{"formula": "BaCmF5", "sg": "C2/c", "xc": "DFT-r2SCAN", "calculated fundamental gap including spin–orbit effects [eV]": 3.97}
{"formula": "ZnP4", "sg": "P41212", "case": "C on P's site, site 8b at 0.07 0.68 0.8", "xc": "r2SCAN with HSE06 band edges", "remark": "further charges may be stable", "number of unpaired electrons per defect of charge 0": 1, "number of unpaired electrons per defect of charge -1": 0.00}
{"formula": "Zn4Pt3RhLa2", "sg": "P-4m2", "xc": "DFT-r2SCAN", "Im ε_inter at ħω = 3 eV": 13, "Im ε_inter at ħω = 5 eV": 5.3}
{"formula": "ordered TaW0.5Mo0.5", "sg": "P4/mmm", "xc": "DFT-r2SCAN", "zz component of the Ta electric-field-gradient tensor in its principal axis system [×10²¹ V/m²]": 0.09, "Ta quadrupolar asymmetry parameter ηQ": 0.00, "magnitude of the Ta quadrupole coupling constant [MHz]": 7.03, "highest ν_NQR(Ta) [MHz]": 1.51, "zz component of the Mo electric-field-gradient tensor in its principal axis system [×10²¹ V/m²]": -0.24, "Mo quadrupolar asymmetry parameter ηQ": 0.00}
{"formula": "CoCu2Al4", "sg": "C2/m", "case": "+2% biaxial strain in the (001) plane", "xc": "DFT-r2SCAN", "cell parameter a [Å]": 8.504, "length of lattice vector b [Å]": 2.830, "unit-cell edge length c [Å]": 7.791, "D_calc [g/cm³]": 5.210, "mean NN distance [Å]": 2.543, "shortest Cu–neighbor distance in the first coordination shell [Å]": 2.612}
{"formula": "AlGaZnTe4", "sg": "I-4", "xc": "r2SCAN+rVV10 and r2SCAN", "remark": "signs depend on the cell's orientation", "piezoelectric stress constant (e14) [C/m2]": 0.05, "piezoelectric stress constant (e15) [C/m2]": 0.03, "piezoelectric stress constant (e31) [C/m2]": 0.02, "piezoelectric stress constant (e36) [C/m2]": 0.08}
{"formula": "monazite lanthanum phosphate", "xc": "vdW-DF-cx", "volume [Å^3/atom]": 12.7, "measured": "volume 12.79 Å³/atom (diffraction)"}
{"formula": "Ti4O5", "sg": "I4/m", "xc": "r2SCAN+U shifted to the HSE06 gap", "long-wavelength index of refraction": 3.21, "ε∞": 10.3, "n at 589 nm": 3.55, "double refraction at long wavelengths": 1.209, "double refraction for 589 nm light": 0.867, "absorption threshold for vertical transitions at α = 1 μm⁻¹ [eV]": 1.53}
{"formula": "TiAg2SrS4", "sg": "I222", "xc": "DFT-r2SCAN", "ε∞": 8.17, "ionic part of the relative permittivity": 8.75, "refractive index": 2.86, "optical birefringence": 0.157, "sub-gap reflectivity R": 0.232, "electronic polarizability [Å³ per formula unit]": 30.8}
{"formula": "TaNb4C4", "sg": "I4/m", "xc": "DFT-r2SCAN", "remark": "with spin-orbit coupling", "E_compound − E_competing phases [meV atom⁻¹]": 41}
{"formula": "Cr3P4O14", "sg": "P-1", "xc": "r2SCAN+U", "G-modulus [GPa]": 63.2, "E [GPa]": 154, "Poisson's ratio": 0.22, "D_calc [g/cm³]": 3.54, "bulk modulus [GPa]": 83.9, "universal elastic anisotropy index": 0.91}
{"formula": "Ca5Zr3F22", "sg": "P21212", "xc": "DFT-r2SCAN", "frequency of the strongest IR mode [cm⁻¹]": 450, "IR intensity of the most intense mode [km/mol]": 605, "sum of IR intensities [km/mol]": 10429, "frequency of the highest polar LO mode [cm⁻¹]": 604}
{"formula": "PbGa2MgN4", "sg": "I-42m", "xc": "DFT-HSE06", "calculated Eg [eV]": 1.60}
{"formula": "In4Pt2LaCa", "sg": "Amm2", "xc": "DFT-r2SCAN", "5d orbital population per La atom (occupied states)": 2.2, "occupied La 5d band center relative to the Fermi level [eV]": -2.71, "4f orbital population per La atom (occupied states)": 0.2, "occupied La 4f band center relative to the Fermi level [eV]": -1.97, "5d orbital population per Pt atom (occupied states)": 9.0, "occupied Pt 5d band center relative to the Fermi level [eV]": -3.44}
{"formula": "AuPdGdSi2", "sg": "I-4m2", "xc": "DFT-r2SCAN", "magnitude of the Pd quadrupole coupling constant [MHz]": 15.1, "highest ν_NQR(Pd) [MHz]": 4.54}
{"formula": "CuGeAsS", "sg": "R3m", "xc": "DFT-PBEsol", "K0 [GPa]": 78}
{"formula": "CoMnNbTi", "sg": "P4mm", "xc": "DFT-r2SCAN", "magnetization [T]": 0.22, "spin polarisation P(EF) [%]": 66}
{"formula": "Cd(0001) on CoSi2(111) (fluorite structure)", "xc": "r2SCAN+rVV10", "interface separation energy [J/m²]": 1.80, "adhesion work (no more than twice the surface energy of the metal) [J/m²]": 0.92, "wetting angle [deg]": 0, "equilibrium interfacial distance d0 [Å]": 2.82}
{"formula": "V2O5 (vanadium pentoxide)", "sg": "C2/m", "case": "chlorine substitutional on oxygen (Cl_O), Wyckoff 4i, at 0.15 0 0.48 in direct coordinates", "xc": "DFT-HSE06", "remark": "further charges may be stable", "(0/+1) level relative to the valence band maximum [eV]": 2.37, "(0/+1) level's depth below the conduction band minimum [eV]": 0.77}
{"formula": "SnGe8C", "sg": "Cm", "xc": "DFT-PBEsol", "E_form [eV/atom]": 0.24}
{"formula": "CaAu2Sn2", "sg": "C2/m", "xc": "DFT-PBEsol", "K0 [GPa]": 72}
{"formula": "Sr2MgCu", "sg": "P4mm", "xc": "rVV10", "electronic DOS in a window of about ±0.2 eV centered on the Fermi energy [states/eV per atom]": 0.531, "average band velocity magnitude at EF [10⁵ m/s]": 4.738}
{"formula": "La2BC", "sg": "C2/m", "xc": "r2SCAN+rVV10", "single-crystal elastic constant C11 [GPa]": 49.5, "single-crystal elastic constant C12 [GPa]": 24.2, "single-crystal elastic constant C13 [GPa]": 14.8, "single-crystal elastic constant C22 [GPa]": 80.1, "single-crystal elastic constant C23 [GPa]": 12.7, "single-crystal elastic constant C33 [GPa]": 136}
{"formula": "PdMnY2C", "sg": "P4/mmm", "xc": "DFT-r2SCAN", "2p orbital population per C atom (occupied states)": 3.5, "occupied C 2p band center relative to the Fermi level [eV]": -2.71}